Simulation summary

Calculations on double perovskite LuLiCs2Cl6 with an estimate of Ce³⁺'s light (PBEsol ΔSCF and a learned potential's force constants, scaled to measurement) yield an estimated energy of Ce³⁺'s 5d-4f emission of 3.50 eV.

With an estimate of Ce³⁺'s light (PBEsol ΔSCF and a learned potential's force constants, scaled to measurement), we obtain for YSF (P6_3mc, #186) an estimated energy of Ce³⁺'s 5d-4f emission of 2.34 eV.